sodium titanium bromide (Na<sub>2</sub>TiBr<sub>6</sub>) in P-31m by r2SCAN+rVV10 → theoretical density 3.81 g/cm3, formation energy with respect to competing phases 60 meV per atom, crystal binding energy relative to isolated atoms 3.27 eV atom⁻¹
cadmium mercury selenide (CdHgSe<sub>2</sub>) in P3m1 by PET-OMat-S (machine-learned potential) → average volume per atom 30.4 Å3/atom
SrAgSn intermetallic in Pnma, (101) surface plane by PBE → γ<sub>surf</sub> 0.49 J/m²
indium aluminum nitride (InAlN<sub>2</sub>) in P3m1 by PET-OMat-S (machine-learned potential) → lattice thermal conductivity (κ<sub>xx</sub> + κ<sub>yy</sub> + κ<sub>zz</sub>)/3 at 300 K 77.92 W/(m·K), in-plane (⊥ c) lattice thermal conductivity at 300 K 84.31 W/(m·K), κ<sub>L</sub> along the c axis at 300 K 65.15 W/(m·K), average κ<sub>L</sub> at 300 K (isotopically pure) 78.88 W/(m·K)
Mo<sub>2</sub>TeO<sub>8</sub> in P-3m1 by the Bethe-Salpeter equation (on r2SCAN's bands) → BSE-calculated electron–hole binding energy of the lowest-lying spin-singlet exciton 0.695 eV, splitting between the lowest singlet and the lowest bright exciton 0.000 meV, total oscillator strength per unit volume of the lowest-energy bright exciton 6.71 per nm³, oscillator strength of the first bright exciton along its strongest polarization direction 10.1 per nm³, singlet–triplet energy gap ΔE<sub>ST</sub> 181.0 meV
Ba<sub>3</sub>WO<sub>5</sub>Cl<sub>2</sub> in Imm2 by G0W0 from r2SCAN → smallest direct quasiparticle gap from G0W0 on top of r2SCAN 5.54 eV, energy of the minimum direct gap above E<sub>g</sub> in r²SCAN-based G₀W₀ 0.00 eV
Tl<sub>3</sub>GeTe<sub>3</sub> in R-3 by r2SCAN+rVV10 → theoretical density 7.64 g/cm3, formation energy with respect to competing phases 22 meV per atom, crystal binding energy relative to isolated atoms 2.92 eV atom⁻¹ [expt.: Tl3GeTe3 (P-1): density = 7.61 g/cm³ (experimental density, not X-ray)]
lead molybdenum oxide (PbMoO<sub>4</sub>) in I4<sub>1</sub>/amd by r2SCAN → CBM effective mass 1.02 m₀
CaF2-type CoSi<sub>2</sub>, under 20 GPa pressure by MACE-MPA-0 (machine-learned potential) (remark: without LO-TO splitting) → top zone-centre optical mode 370 cm-1
thorium oxide (ThO<sub>2</sub>) in Fm-3m by DD-r2SCANH with spin-orbit coupling → computed E<sub>g</sub> 6.91 eV [expt.: band gap = 5.4 eV (fluorite (cubic), single crystal, spectroscopic ellipsometry)]
lithium–oxygen complex in 10 nm thick Ga<sub>21</sub>In<sub>15</sub>N<sub>36</sub> by VASP (PBE+U) → base-10 logarithm of the SRH lifetime τ<sub>SRH</sub> -7.20 s
Cs3SnF5 in Cm by r2SCAN → magnetization M 0.00 Bohr magnetons per atom